With r2SCAN meta-GGA, we obtain for Gd2W2O9 (P-1) a phonon entropy S_ph(50 K) of 23 J/(mol K), a phonon entropy S_ph(100 K) of 78 J/(mol K), a phonon entropy S_ph(200 K) of 186 J/(mol K), a phonon entropy S_ph(298 K) of 274 J/(mol K), a phonon entropy S_ph(600 K) of 465 J/(mol K) and a phonon entropy S_ph(1000 K) of 623 J/(mol K). Measurements on Gd2W2O9 (P21/c) find a standard entropy of 361 J/(mol K) (298 K).
Calculations on α-LiFeO2-type lithium indate (LiInO2) with r2SCAN meta-GGA yield a phonon entropy S_ph(50 K) of 4.8 J/(mol K), a phonon entropy S_ph(100 K) of 20.4 J/(mol K), a phonon entropy S_ph(200 K) of 55.2 J/(mol K), a phonon entropy S_ph(298 K) of 84.8 J/(mol K), a phonon entropy S_ph(600 K) of 147.2 J/(mol K) and a phonon entropy S_ph(1000 K) of 196.4 J/(mol K).
Calculations on clathrate-I Ba4Au3Si20 with r2SCAN meta-GGA yield a phonon entropy S_ph(50 K) of 94 J/(mol K), a phonon entropy S_ph(100 K) of 254 J/(mol K), a phonon entropy S_ph(200 K) of 545 J/(mol K), a phonon entropy S_ph(298 K) of 767 J/(mol K), a phonon entropy S_ph(600 K) of 1204 J/(mol K) and a phonon entropy S_ph(1000 K) of 1539 J/(mol K).
With r2SCAN+rVV10, we obtain for AgCN4H4 (P-1) a phonon entropy S_ph(50 K) of 23 J/(mol K), a phonon entropy S_ph(100 K) of 58 J/(mol K), a phonon entropy S_ph(200 K) of 114 J/(mol K), a phonon entropy S_ph(298 K) of 156 J/(mol K), a phonon entropy S_ph(600 K) of 254 J/(mol K) and a phonon entropy S_ph(1000 K) of 346 J/(mol K).
With r2SCAN+rVV10, we obtain for Ge3Sb2O9 (P63/m) a phonon entropy S_ph(50 K) of 38 J/(mol K), a phonon entropy S_ph(100 K) of 101 J/(mol K), a phonon entropy S_ph(200 K) of 218 J/(mol K), a phonon entropy S_ph(298 K) of 312 J/(mol K), a phonon entropy S_ph(600 K) of 515 J/(mol K) and a phonon entropy S_ph(1000 K) of 683 J/(mol K).
Calculations on sodium silver nitrite (NaAg(NO2)2) (Fdd2) with r2SCAN meta-GGA yield a phonon entropy S_ph(50 K) of 35.2 J/(mol K), a phonon entropy S_ph(100 K) of 88.0 J/(mol K), a phonon entropy S_ph(200 K) of 169.6 J/(mol K), a phonon entropy S_ph(298 K) of 225.6 J/(mol K), a phonon entropy S_ph(600 K) of 338.4 J/(mol K) and a phonon entropy S_ph(1000 K) of 432.0 J/(mol K).
Calculations on AgGa5Se8 (P-42m) with r2SCAN+rVV10 yield a phonon entropy S_ph(50 K) of 76 J/(mol K), a phonon entropy S_ph(100 K) of 197 J/(mol K), a phonon entropy S_ph(200 K) of 388 J/(mol K), a phonon entropy S_ph(298 K) of 515 J/(mol K), a phonon entropy S_ph(600 K) of 753 J/(mol K) and a phonon entropy S_ph(1000 K) of 930 J/(mol K).
With r2SCAN+U, we obtain for spinel zinc manganese oxide (ZnMn2O4) a phonon entropy S_ph(50 K) of 5.6 J/(mol K), a phonon entropy S_ph(100 K) of 25.9 J/(mol K), a phonon entropy S_ph(200 K) of 77.7 J/(mol K), a phonon entropy S_ph(298 K) of 125.3 J/(mol K), a phonon entropy S_ph(600 K) of 230.3 J/(mol K) and a phonon entropy S_ph(1000 K) of 315.0 J/(mol K). Experimentally, ZnMn2O4 (I41/amd) has a standard entropy of 149.7 J/(mol K) (298.15 K, evaluated compilation).